{"formula": "VNiH3", "sg": "Cmcm", "xc": "DFT (r2SCAN)", "maximum local magnetic moment [Bohr magnetons]": 1.29, "Js [T]": 0.00, "magnitude of the spin polarization at the Fermi level [%]": 0.0, "E(lowest non-FM order) − E(FM) [meV per magnetic atom]": -150}
{"formula": "CsKSiF₆", "sg": "F-43m", "xc": "DFT (PBE)", "ΔEf [eV atom⁻¹]": -3.11}
{"formula": "CaNi₂PtO₆", "sg": "C2", "xc": "DFT (r2SCAN)", "remark": "the magnetic order is undecided", "magnetic moment [Bohr magnetons per atom]": 0.00}
{"formula": "Al₃AsSb₂", "sg": "P3m1", "case": "-1% biaxial strain in the (10-10) plane", "xc": "PBE0@PBE", "calculated minimum direct energy gap [eV]": 1.697}
{"formula": "Rb3Sn2F7", "sg": "Fmm2", "xc": "DFT (r2SCAN)", "ΔEf [eV atom⁻¹]": -2.67}
{"formula": "fluorite-type SrCl₂", "xc": "DFT (PBEsol)", "volume [Å³/atom]": 27.5, "expt.": "volume 28.23 Å³/atom (diffraction)"}
{"formula": "(11-20)-oriented MgScAlO₄ surface", "sg": "R3m", "case": "8.1 Å film", "xc": "rigid-ion Morse (force field)", "γ_surf [J/m^2]": 1.64}
{"formula": "NH₄(Cl₂)₂Cl", "sg": "I-42m", "xc": "the Bethe-Salpeter equation (on r²SCAN's bands)", "lowest singlet exciton binding energy from the Bethe–Salpeter equation [eV]": 2.608, "E(first bright exciton) − E(S1) [meV]": 1524, "splitting between the lowest singlet and the first non-dark singlet [meV]": 1524, "total oscillator strength of the lowest bright exciton [per nm³]": 0.21, "oscillator strength f of the lowest-energy bright exciton, maximized over light polarization [per nm³]": 0.3, "energy of the lowest singlet exciton relative to the lowest triplet [meV]": 818.4}